Simulation summary

MnFePt$_2$ intermetallic [#123] by r²SCAN → maximum atomic magnetic moment μ$_{max}$ 3.93 μB, J$_s$ 0.00 T, abs((N_↑ − N_↓)/(N_↑ + N_↓)) at E$_F$ 0.0 %, energy of the lowest non-ferromagnetic order relative to the ferromagnetic state -81 meV per magnetic atom
AgAlO2 [P63/mmc] by GGA-PBEsol → m$_e$* 0.50 m_0
zinc blende cadmium selenide [#216], biaxially strained by -0.5% in the (001) plane by GGA-PBE → volume 29.3 Å³/atom; vs measured: unstrained CdSe (P63mc): volume = 28.05 Å³/atom (diffraction)
ZrSeTe [#156], two-dimensional crystal, 4 layers thick by PBE+D3(BJ) → energy of cleavage 0.50 J/m2
Na2HgSnS4 [I-42m] by r²SCAN (remark: without LO-TO splitting) → highest optical phonon frequency at Γ 346 cm^-1
VO2F [Pna21] by r2SCAN+rVV10 → lowest optic-mode frequency ω$_{opt}$,min 84 cm^-1, highest Γ-point phonon frequency including LO–TO splitting 1059 cm^-1
fluorite-type SrCl2 [Fm-3m] by GGA-PBE → hole effective mass m$_h$* harmonically averaged over directions 1.117 m_0
YSbSiO$_6$ [#149] by HSE → computed VBM–CBM gap 6.03 eV
indium(III) phosphide, at 6 GPa by GGA-PBEsol → average lattice thermal conductivity at 300 K 44.55 W m⁻¹ K⁻¹, lattice thermal conductivity (κ$_{xx}$ + κ$_{yy}$ + κ$_{zz}$)/3 at 300 K with one isotope per element 44.99 W m⁻¹ K⁻¹; vs measured: InP (zincblende, F-43m) at ambient pressure: thermal conductivity = 68 W/(m K) (298 K)
LaNi$_2$Sn$_2$ intermetallic [#139] by r²SCAN → net spin moment 0.00 μ_B/atom
rock salt magnesium selenide [#225], [110] axis strained by +3%, remaining dimensions unchanged by GGA-PBEsol → m$_e$* 0.29 m_0
Rb$_2$TeSe$_4$ [#12] by G0W0 with spin-orbit coupling → computed VBM–CBM gap 1.95 eV
cesium scandium oxide (CsScO$_2$) [#227] by r²SCAN → formation enthalpy -2.85 eV atom⁻¹
YTiTaO6 [P312] by r²SCAN → volume 12.4 Å³/atom
ordered In$_{0.25}$Al$_{0.75}$P [#215] by GGA-PBEsol → lowest zone-center optical phonon frequency (negative if imaginary) 91.33 cm^-1, average lattice thermal conductivity at 300 K 29.12 W m⁻¹ K⁻¹, lattice thermal conductivity (κ$_{xx}$ + κ$_{yy}$ + κ$_{zz}$)/3 at 300 K with one isotope per element 29.19 W m⁻¹ K⁻¹
TiSiC$_2$ [#156], [11$\bar{2}$0] axis strained uniaxially by +1.5% by LDA → energy difference ΔE with respect to the unstrained lattice 1.915 meV/atom, uniaxial stress (tension positive) 3.568 GPa
PbSe [Cmcm] by rev-vdW-DF2 → volume 28.8 Å³/atom; vs measured: PbSe (Fm-3m): volume = 28.71 Å³/atom (diffraction)
HfNiSi [F-43m] by SevenNet-0 (machine-learned potential) → volume 16.3 Å³/atom
lead titanium hafnium oxide (PbTi$_2$HfO$_6$) [#123] by GGA-PBEsol → net spin moment 0.01 μ_B/atom
copper zinc tin phosphide (CuZnSn$_3$P$_5$) [#5] by r2SCAN+rVV10, averaged at 300 K → ⟨m$_h$*⟩ 0.32 m_0
thorium hafnium oxide (ThHf$_2$O$_6$) [#136] by GGA-PBE → calculated density 8.85 g/cc, signed distance to the hull of all other phases (positive above) 113 meV/atom, cohesion energy 7.70 eV atom⁻¹
indium aluminum oxide (InAlO$_3$) [#160], (11$\bar{2}$0) facet, d$_{slab}$ = 8.1 Å by LDA → computed VBM–CBM gap 1.46 eV
L12 InSc$_3$ by PET-OMAD-S (machine-learned potential) → polycrystalline longitudinal elastic wave velocity v$_l$ 4.881 km/s, transverse elastic wave velocity in the polycrystal 2.914 km/s, Debye characteristic temperature from elastic data 342.0 K; vs measured: InSc3 (P63/mmc): Debye temperature = 343 K (from elastic constants, sound velocity)
nepheline (NaAlSiO4) [P63] by r²SCAN → calculated density 2.68 g/cc, signed distance to the hull of all other phases (positive above) 6 meV/atom, cohesion energy 5.93 eV atom⁻¹; vs measured: density = 2.623 g/cm³ (nepheline, hexagonal, 298 K)